Simulation summary

[r2SCAN+rVV10] SrZnSb (C2/m), at 300 K: lattice thermal conductivity κL in the a direction = 3.0 W/mK, lattice thermal conductivity along the b axis = 2.4 W/mK, phonon thermal conductivity parallel to c = 1.6 W/mK
[r2SCAN+U] rhombohedral LiLa2FeO6 (R-3), at 300 kelvin: lattice thermal conductivity = 2.4 W/mK, κ_lat without phonon-isotope scattering = 2.4 W/mK, lattice thermal conductivity at a grain size of 100 nm = 2.2 W/mK, phonon thermal diffusivity Dph = 0.83 mm²/s, CV/V = 2.89 MJ/(m³ K), Cv-weighted anharmonic phonon linewidth as % of frequency = 3.5
[r2SCAN+rVV10] monoclinic MnCr2Se6 (C2/m), at 300 kelvin (remark: metallic, and in good metals electrons carry most of the heat; the lattice part leaves out scattering by electrons, so may be too high): lattice thermal conductivity κL in the a direction = 3.4 W/mK, lattice thermal conductivity along the b axis = 10 W/mK, phonon thermal conductivity parallel to c = 4.9 W/mK
[r2SCAN] tetragonal ZrSnO4 (I-4m2), at 300 kelvin: lattice thermal conductivity = 19 W/mK, κ_lat without phonon-isotope scattering = 20 W/mK, lattice thermal conductivity at a grain size of 100 nm = 12 W/mK, phonon thermal diffusivity Dph = 8.7 mm²/s, CV/V = 2.23 MJ/(m³ K), Cv-weighted anharmonic phonon linewidth as % of frequency = 1.2
[r2SCAN] Na2CuScF7 (Pnma), at 300 K: lattice thermal conductivity = 1.4 W/mK, κ_lat without phonon-isotope scattering = 1.4 W/mK, lattice thermal conductivity at a grain size of 100 nm = 1.3 W/mK, phonon thermal diffusivity Dph = 0.49 mm²/s, CV/V = 2.86 MJ/(m³ K), Cv-weighted anharmonic phonon linewidth as % of frequency = 7.8
[r2SCAN+rVV10] tetragonal CuAlGeTe4 (I-4), at 600 kelvin: lattice thermal conductivity κL in the a direction = 2.6 W/mK, lattice thermal conductivity along the b axis = 2.6 W/mK, phonon thermal conductivity parallel to c = 2.4 W/mK
[r2SCAN+U] rhombohedral WMoF6 (R-3), at 600 kelvin: lattice thermal conductivity = 3.2 W/mK, κ_lat without phonon-isotope scattering = 3.2 W/mK, lattice thermal conductivity at a grain size of 100 nm = 2.8 W/mK, phonon thermal diffusivity Dph = 1.2 mm²/s, CV/V = 2.77 MJ/(m³ K), Cv-weighted anharmonic phonon linewidth as % of frequency = 7.8
[r2SCAN+rVV10] monoclinic BaAl2SnS6 (C2/c), at 300 kelvin: lattice thermal conductivity = 2.1 W/mK, κ_lat without phonon-isotope scattering = 2.1 W/mK, lattice thermal conductivity at a grain size of 100 nm = 1.3 W/mK, phonon thermal diffusivity Dph = 1.3 mm²/s, CV/V = 1.55 MJ/(m³ K), Cv-weighted anharmonic phonon linewidth as % of frequency = 2.1
[r2SCAN] SrCu3O4 (Cmmm), at 300 K: lattice thermal conductivity κL in the a direction = 8.8 W/mK, lattice thermal conductivity along the b axis = 8.1 W/mK, phonon thermal conductivity parallel to c = 3.3 W/mK
[r2SCAN] monoclinic CuPdTeO6 (C2/c), at 600 kelvin: lattice thermal conductivity = 5.0 W/mK, κ_lat without phonon-isotope scattering = 5.1 W/mK, lattice thermal conductivity at a grain size of 100 nm = 4.0 W/mK, phonon thermal diffusivity Dph = 1.5 mm²/s, CV/V = 3.40 MJ/(m³ K), Cv-weighted anharmonic phonon linewidth as % of frequency = 2.2
[r2SCAN] AlVO4 (C2/m), at 600 K: lattice thermal conductivity κL in the a direction = 6.5 W/mK, lattice thermal conductivity along the b axis = 9.6 W/mK, phonon thermal conductivity parallel to c = 5.5 W/mK
[r2SCAN+U] SnNbMoO6 (P42nm), at 300 K: lattice thermal conductivity κL in the a direction = 19 W/mK, lattice thermal conductivity along the b axis = 19 W/mK, phonon thermal conductivity parallel to c = 21 W/mK
[r2SCAN+rVV10] trigonal CaZn2Sb2 (P-3m1), at 300 kelvin: lattice thermal conductivity = 3.3 W/mK, κ_lat without phonon-isotope scattering = 3.3 W/mK, lattice thermal conductivity at a grain size of 100 nm = 2.4 W/mK, phonon thermal diffusivity Dph = 2.1 mm²/s, CV/V = 1.60 MJ/(m³ K), Cv-weighted anharmonic phonon linewidth as % of frequency = 2.9 [observed: thermal conductivity = 2.5 W/(m K) (polycrystal, 302 K, less the electrons' part)]
[r2SCAN+U] rhombohedral FeInF6 (R-3), at 600 kelvin: lattice thermal conductivity = 2.6 W/mK, κ_lat without phonon-isotope scattering = 2.6 W/mK, lattice thermal conductivity at a grain size of 100 nm = 2.3 W/mK, phonon thermal diffusivity Dph = 0.89 mm²/s, CV/V = 2.90 MJ/(m³ K), Cv-weighted anharmonic phonon linewidth as % of frequency = 7.6
[r2SCAN+rVV10] monoclinic Ba2GaSnP (P21/m), at 600 kelvin: lattice thermal conductivity κL in the a direction = 0.70 W/mK, lattice thermal conductivity along the b axis = 1.9 W/mK, phonon thermal conductivity parallel to c = 0.76 W/mK
[r2SCAN+rVV10] Ba3SrS4 (Cmmm), at 300 K: lattice thermal conductivity = 5.4 W/mK, κ_lat without phonon-isotope scattering = 5.4 W/mK, lattice thermal conductivity at a grain size of 100 nm = 2.8 W/mK, phonon thermal diffusivity Dph = 4.2 mm²/s, CV/V = 1.27 MJ/(m³ K), Cv-weighted anharmonic phonon linewidth as % of frequency = 2.1
[r2SCAN] tetragonal DyAsO4 (I41/amd), at 300 kelvin: lattice thermal conductivity κL in the a direction = 10 W/mK, lattice thermal conductivity along the b axis = 10 W/mK, phonon thermal conductivity parallel to c = 13 W/mK
[r2SCAN] ScWN3 (P21/m), at 600 K: lattice thermal conductivity = 7.4 W/mK, κ_lat without phonon-isotope scattering = 7.4 W/mK, lattice thermal conductivity at a grain size of 100 nm = 4.9 W/mK, phonon thermal diffusivity Dph = 2.7 mm²/s, CV/V = 2.69 MJ/(m³ K), Cv-weighted anharmonic phonon linewidth as % of frequency = 3.1
[r2SCAN] monoclinic BiP3O9 (P21/c), at 300 kelvin: lattice thermal conductivity = 1.5 W/mK, κ_lat without phonon-isotope scattering = 1.5 W/mK, lattice thermal conductivity at a grain size of 100 nm = 1.2 W/mK, phonon thermal diffusivity Dph = 0.74 mm²/s, CV/V = 2.01 MJ/(m³ K)
[r2SCAN+rVV10] Mg3Ga2Se6 (R3), at 600 K: lattice thermal conductivity κL in the a direction = 2.0 W/mK, lattice thermal conductivity along the b axis = 2.0 W/mK, phonon thermal conductivity parallel to c = 2.2 W/mK
[r2SCAN+rVV10] CaGeSe2 (Pmn21), at 300 K: lattice thermal conductivity = 1.6 W/mK, κ_lat without phonon-isotope scattering = 1.6 W/mK, lattice thermal conductivity at a grain size of 100 nm = 1.4 W/mK, phonon thermal diffusivity Dph = 0.98 mm²/s, CV/V = 1.62 MJ/(m³ K), Cv-weighted anharmonic phonon linewidth as % of frequency = 7.2
[r2SCAN+rVV10] hexagonal NaSrAs (P-62m), at 300 kelvin: lattice thermal conductivity κL in the a direction = 2.5 W/mK, lattice thermal conductivity along the b axis = 2.5 W/mK, phonon thermal conductivity parallel to c = 3.3 W/mK
[r2SCAN+U] triclinic MnVO(PO4) (P-1), at 600 kelvin: lattice thermal conductivity = 3.6 W/mK, κ_lat without phonon-isotope scattering = 3.6 W/mK, lattice thermal conductivity at a grain size of 100 nm = 3.0 W/mK, phonon thermal diffusivity Dph = 1.1 mm²/s, CV/V = 3.18 MJ/(m³ K), Cv-weighted anharmonic phonon linewidth as % of frequency = 3.0
[r2SCAN+rVV10] monoclinic BiCrSe3 (P21/m), at 600 kelvin: lattice thermal conductivity = 2.2 W/mK, κ_lat without phonon-isotope scattering = 2.2 W/mK, lattice thermal conductivity at a grain size of 100 nm = 1.4 W/mK, phonon thermal diffusivity Dph = 1.3 mm²/s, CV/V = 1.64 MJ/(m³ K), Cv-weighted anharmonic phonon linewidth as % of frequency = 2.6